First-principles data

Ca5LaC2 [P4/nmm] by r²SCAN => crystal density 2.26 g cm⁻³, crystal binding energy relative to isolated atoms 3.83 eV atom⁻¹, DOS at the Fermi level 0.91 per eV per atom
MgAuSn [P6₃mc, no. 186] by GGA-PBEsol (remark: without LO-TO splitting) => highest-frequency Γ mode without LO–TO splitting 217 1/cm
Th₂ReOs₃ [P6₃/mmc, no. 194] by r²SCAN => crystal density 17.65 g cm⁻³, energy above the convex hull of competing phases 23 meV/atom, crystal binding energy relative to isolated atoms 7.53 eV atom⁻¹, DOS at the Fermi level 0.98 per eV per atom
HfCu₂As₂(01-12) [P-3m1, no. 164] by r2SCAN+rVV10 => specific surface energy 0.87 J/m²
Li₂CAs₂ [I4/mmm, no. 139] by WC => E_form 0.28 eV atom⁻¹
Cu2HgI4 [I-4] by HSE => E_form -0.40 eV atom⁻¹
CsAgF4 [I4/mcm] by HSE => computed lowest direct bandgap 4.05 eV
BaZn₂SnBi [P4/nmm, no. 129] by r²SCAN => ρ(300 K) 31.8 μΩ-cm
PbAl₂SnO₆ [I-42m, no. 121] by MACE-MPA-0 (machine-learned potential) => volume 10.9 Å³ per atom
Nowotny–Juza LiZnP, ε_[001] = +1%, uniaxial by PET-OMat-S (machine-learned potential) => volume 15.9 Å³ per atom [experiment: unstrained LiZnP (F-43m): volume = 16.08 Å³/atom (diffraction)]
AgSn [P-3m1, no. 164] by DFT-LDA => lowest zone-center optical phonon frequency (negative if imaginary) 15.75 1/cm
wurtzite BP, ε_[0001] = +1%, uniaxial by PBEsol on HSE06 bands + SOC (remark: doubtful) => one-third of the trace of the electron mobility tensor at 300 K 3332 cm²/Vs, μ_n (∥ stress, 300 K) 4636 cm²/Vs, electron mobility μ_e at 300 K averaged over directions normal to the stress axis 2679 cm²/Vs, direction-averaged hole drift mobility at 300 K 1929 cm²/Vs, average hole mobility perpendicular to the stress at 300 K 2099 cm²/Vs [experiment: unstrained BP (zincblende, F-43m): electron mobility = 120 cm²/(V s), hole mobility = 500 cm²/(V s) (300 K, heavy holes)]
Hf₆Be₁₆B₇ [Fm-3m, no. 225] by r²SCAN => E_form -0.10 eV atom⁻¹
RbCdInF₆ [Ima2, no. 46] by r²SCAN => crystal density 3.96 g cm⁻³, crystal binding energy relative to isolated atoms 3.80 eV atom⁻¹
ScTaO₄ [P-4m2, no. 115] by GGA-PBE => lowest zone-center optical phonon frequency (negative if imaginary) -134.9 1/cm, average high-frequency dielectric constant 6.030
PbHSBr [C2/m, no. 12] by HSE => computed lowest direct bandgap 3.09 eV
MnCo₂P [I-4, no. 82] by r²SCAN => E_form -0.38 eV atom⁻¹
Y2NiRh [Fm-3m] by r²SCAN => magnetization M 0.00 Bohr magnetons per atom
LiAgO₂ [Cmme, no. 67] by r²SCAN => E_form -0.86 eV atom⁻¹
Cu2O [Pn-3m], (111) surface, 4.9 Å film by HSE03 => computed direct gap E_g,dir 1.810 eV [experiment: bulk Cu2O (Pn-3m): band gap = 2.17 eV (300 K, direct)]
YBi₃O₄Cl₄ [Pmm2, no. 25] by r2SCAN+D4 => minimum energy spacing between the highest and second-highest valence bands near the band edge 0.21 eV, effective hole mass m_h* along the direction of smallest mass 0.76 m_0, largest principal effective mass of holes 48.05 m_0, vertical energy spacing from the valence band edge to the next band below 0.32 eV
ZrNbSi₂ [R-3m, no. 166] by GGA-PBE => density of electronic states g(E) within roughly 0.2 eV on either side of the Fermi level 0.550 states/eV per atom, mean Fermi velocity ⟨v_F⟩ 3.830 10⁵ m/s
Zr₃Tl₂C₂ [R-3m, no. 166] by r²SCAN => crystal density 9.35 g cm⁻³, energy above the convex hull of competing phases 69 meV/atom, crystal binding energy relative to isolated atoms 5.88 eV atom⁻¹, DOS at the Fermi level 0.29 per eV per atom
Li3Al2 [R-3m], on the lattice of Li3In2 by GGA-PBEsol => density of electronic states g(E) within roughly 0.2 eV on either side of the Fermi level 0.222 states/eV per atom, orientationally averaged unscreened plasma frequency 4.767 eV, intraband plasma frequency ω_p (E ∥ ab) 4.867 eV, bare c-axis plasma frequency ω_p,c 4.560 eV, product of resistivity and electron mean free path, averaged over directions 18.52 10⁻¹⁶ Ω m², ρ_0λ within the basal plane 17.54 10⁻¹⁶ Ω m²